Simulation summary

Task: estimate the Boltzmann equation in PET-MAD, on a structure that the potential relaxed and DFT didn't result for VPO5 (Pnma) (temperature: 300).
Answer: direction-averaged lattice thermal conductivity at 300 K from the phonon BTE with a machine-learning interatomic potential 3.92 W/mK, largest principal value of the lattice thermal conductivity tensor at 300 K (machine learning interatomic potential, phonon BTE) 6.40 W/mK, lowest directional lattice thermal conductivity at 300 K from the Boltzmann transport equation with a machine-learning interatomic potential 2.49 W/mK, ratio of largest to smallest principal lattice thermal conductivity at 300 K from the phonon Boltzmann equation with a machine-learnt potential 2.58, orientation-averaged phonon thermal conductivity at 300 K excluding phonon-isotope scattering (BTE with MLIP force constants) 3.92 W/mK and MLIP-BTE average phonon linewidth normalized by frequency at 300 K 2.20 %

Task: estimate the Boltzmann equation in PET-MAD, on a structure that the potential relaxed and DFT didn't result for KTaTe2 (P63/mmc) (temperature: 300).
Answer: direction-averaged lattice thermal conductivity at 300 K from the phonon BTE with a machine-learning interatomic potential 3.54 W/mK, largest principal value of the lattice thermal conductivity tensor at 300 K (machine learning interatomic potential, phonon BTE) 4.26 W/mK, lowest directional lattice thermal conductivity at 300 K from the Boltzmann transport equation with a machine-learning interatomic potential 2.10 W/mK, ratio of largest to smallest principal lattice thermal conductivity at 300 K from the phonon Boltzmann equation with a machine-learnt potential 2.03, orientation-averaged phonon thermal conductivity at 300 K excluding phonon-isotope scattering (BTE with MLIP force constants) 3.57 W/mK and MLIP-BTE average phonon linewidth normalized by frequency at 300 K 1.28 %

Task: estimate the Boltzmann equation in PET-MAD, on a structure that the potential relaxed and DFT didn't result for Rh2O3 (R-3c) (temperature: 300).
Answer: direction-averaged lattice thermal conductivity at 300 K from the phonon BTE with a machine-learning interatomic potential 62.27 W/mK, largest principal value of the lattice thermal conductivity tensor at 300 K (machine learning interatomic potential, phonon BTE) 63.53 W/mK, lowest directional lattice thermal conductivity at 300 K from the Boltzmann transport equation with a machine-learning interatomic potential 59.76 W/mK, ratio of largest to smallest principal lattice thermal conductivity at 300 K from the phonon Boltzmann equation with a machine-learnt potential 1.06, orientation-averaged phonon thermal conductivity at 300 K excluding phonon-isotope scattering (BTE with MLIP force constants) 62.31 W/mK and MLIP-BTE average phonon linewidth normalized by frequency at 300 K 0.46 %

Q: What does Boltzmann equation in PET-MAD, on a structure that the potential relaxed and DFT didn't give for Cs2ZrO3 (Cmcm) (temperature: 300)?
A: The direction-averaged lattice thermal conductivity at 300 K from the phonon BTE with a machine-learning interatomic potential is 1.63 W/mK, the largest principal value of the lattice thermal conductivity tensor at 300 K (machine learning interatomic potential, phonon BTE) is 3.22 W/mK, the lowest directional lattice thermal conductivity at 300 K from the Boltzmann transport equation with a machine-learning interatomic potential is 0.77 W/mK, the ratio of largest to smallest principal lattice thermal conductivity at 300 K from the phonon Boltzmann equation with a machine-learnt potential is 4.17, the orientation-averaged phonon thermal conductivity at 300 K excluding phonon-isotope scattering (BTE with MLIP force constants) is 1.65 W/mK and the MLIP-BTE average phonon linewidth normalized by frequency at 300 K is 5.24 %.

Q: What does Boltzmann equation in PET-OMat, on a structure that the potential relaxed and DFT didn't give for AgMnO2 (C2/m) (temperature: 300, grain: 50)?
A: The direction-averaged lattice thermal conductivity at 300 K from the phonon BTE with a machine-learning interatomic potential is 20.96 W/mK, the largest principal value of the lattice thermal conductivity tensor at 300 K (machine learning interatomic potential, phonon BTE) is 29.01 W/mK, the lowest directional lattice thermal conductivity at 300 K from the Boltzmann transport equation with a machine-learning interatomic potential is 9.00 W/mK, the ratio of largest to smallest principal lattice thermal conductivity at 300 K from the phonon Boltzmann equation with a machine-learnt potential is 3.22, the orientation-averaged phonon thermal conductivity at 300 K excluding phonon-isotope scattering (BTE with MLIP force constants) is 21.16 W/mK and the MLIP-BTE average phonon linewidth normalized by frequency at 300 K is 2.42 %.

Q: What does Boltzmann equation in PET-MAD, on a structure that the potential relaxed and DFT didn't give for MgZnO2 (R3m) (temperature: 300, grain: 20)?
A: The direction-averaged lattice thermal conductivity at 300 K from the phonon BTE with a machine-learning interatomic potential is 42.76 W/mK, the largest principal value of the lattice thermal conductivity tensor at 300 K (machine learning interatomic potential, phonon BTE) is 49.79 W/mK, the lowest directional lattice thermal conductivity at 300 K from the Boltzmann transport equation with a machine-learning interatomic potential is 28.71 W/mK, the ratio of largest to smallest principal lattice thermal conductivity at 300 K from the phonon Boltzmann equation with a machine-learnt potential is 1.73, the orientation-averaged phonon thermal conductivity at 300 K excluding phonon-isotope scattering (BTE with MLIP force constants) is 46.75 W/mK and the MLIP-BTE average phonon linewidth normalized by frequency at 300 K is 0.80 %.

Task: estimate the Boltzmann equation in PET-MAD, on a structure that the potential relaxed and DFT didn't result for Pb2Y2O7 (Fd-3m) (temperature: 300, grain: 50).
Answer: direction-averaged lattice thermal conductivity at 300 K from the phonon BTE with a machine-learning interatomic potential 4.50 W/mK, largest principal value of the lattice thermal conductivity tensor at 300 K (machine learning interatomic potential, phonon BTE) 4.50 W/mK, lowest directional lattice thermal conductivity at 300 K from the Boltzmann transport equation with a machine-learning interatomic potential 4.50 W/mK, ratio of largest to smallest principal lattice thermal conductivity at 300 K from the phonon Boltzmann equation with a machine-learnt potential 1.00, orientation-averaged phonon thermal conductivity at 300 K excluding phonon-isotope scattering (BTE with MLIP force constants) 4.50 W/mK and MLIP-BTE average phonon linewidth normalized by frequency at 300 K 3.64 %

Task: estimate the Boltzmann equation in PET-MAD, on a structure that the potential relaxed and DFT didn't result for LiTaSe2 (R3m) (temperature: 300).
Answer: direction-averaged lattice thermal conductivity at 300 K from the phonon BTE with a machine-learning interatomic potential 5.38 W/mK, largest principal value of the lattice thermal conductivity tensor at 300 K (machine learning interatomic potential, phonon BTE) 6.99 W/mK, lowest directional lattice thermal conductivity at 300 K from the Boltzmann transport equation with a machine-learning interatomic potential 2.17 W/mK, ratio of largest to smallest principal lattice thermal conductivity at 300 K from the phonon Boltzmann equation with a machine-learnt potential 3.22, orientation-averaged phonon thermal conductivity at 300 K excluding phonon-isotope scattering (BTE with MLIP force constants) 5.51 W/mK and MLIP-BTE average phonon linewidth normalized by frequency at 300 K 2.57 %

Q: What does Boltzmann equation in PET-MAD, on a structure that the potential relaxed and DFT didn't give for InGa3N4 (I-42m) (temperature: 300)?
A: The direction-averaged lattice thermal conductivity at 300 K from the phonon BTE with a machine-learning interatomic potential is 78.79 W/mK, the largest principal value of the lattice thermal conductivity tensor at 300 K (machine learning interatomic potential, phonon BTE) is 80.92 W/mK, the lowest directional lattice thermal conductivity at 300 K from the Boltzmann transport equation with a machine-learning interatomic potential is 74.52 W/mK, the ratio of largest to smallest principal lattice thermal conductivity at 300 K from the phonon Boltzmann equation with a machine-learnt potential is 1.09, the orientation-averaged phonon thermal conductivity at 300 K excluding phonon-isotope scattering (BTE with MLIP force constants) is 87.40 W/mK and the MLIP-BTE average phonon linewidth normalized by frequency at 300 K is 0.22 %.
In the lab, In0.25Ga0.75N (alloy, P63mc) shows a thermal conductivity of 2.8 W/(m K) (film, 608 nm, 295 K, time-domain thermoreflectance).

Task: estimate the Boltzmann equation in PET-MAD, on a structure that the potential relaxed and DFT didn't result for LiBe2AlS4 (I-4) (temperature: 300).
Answer: direction-averaged lattice thermal conductivity at 300 K from the phonon BTE with a machine-learning interatomic potential 37.68 W/mK, largest principal value of the lattice thermal conductivity tensor at 300 K (machine learning interatomic potential, phonon BTE) 39.73 W/mK, lowest directional lattice thermal conductivity at 300 K from the Boltzmann transport equation with a machine-learning interatomic potential 33.59 W/mK, ratio of largest to smallest principal lattice thermal conductivity at 300 K from the phonon Boltzmann equation with a machine-learnt potential 1.18, orientation-averaged phonon thermal conductivity at 300 K excluding phonon-isotope scattering (BTE with MLIP force constants) 38.64 W/mK and MLIP-BTE average phonon linewidth normalized by frequency at 300 K 0.48 %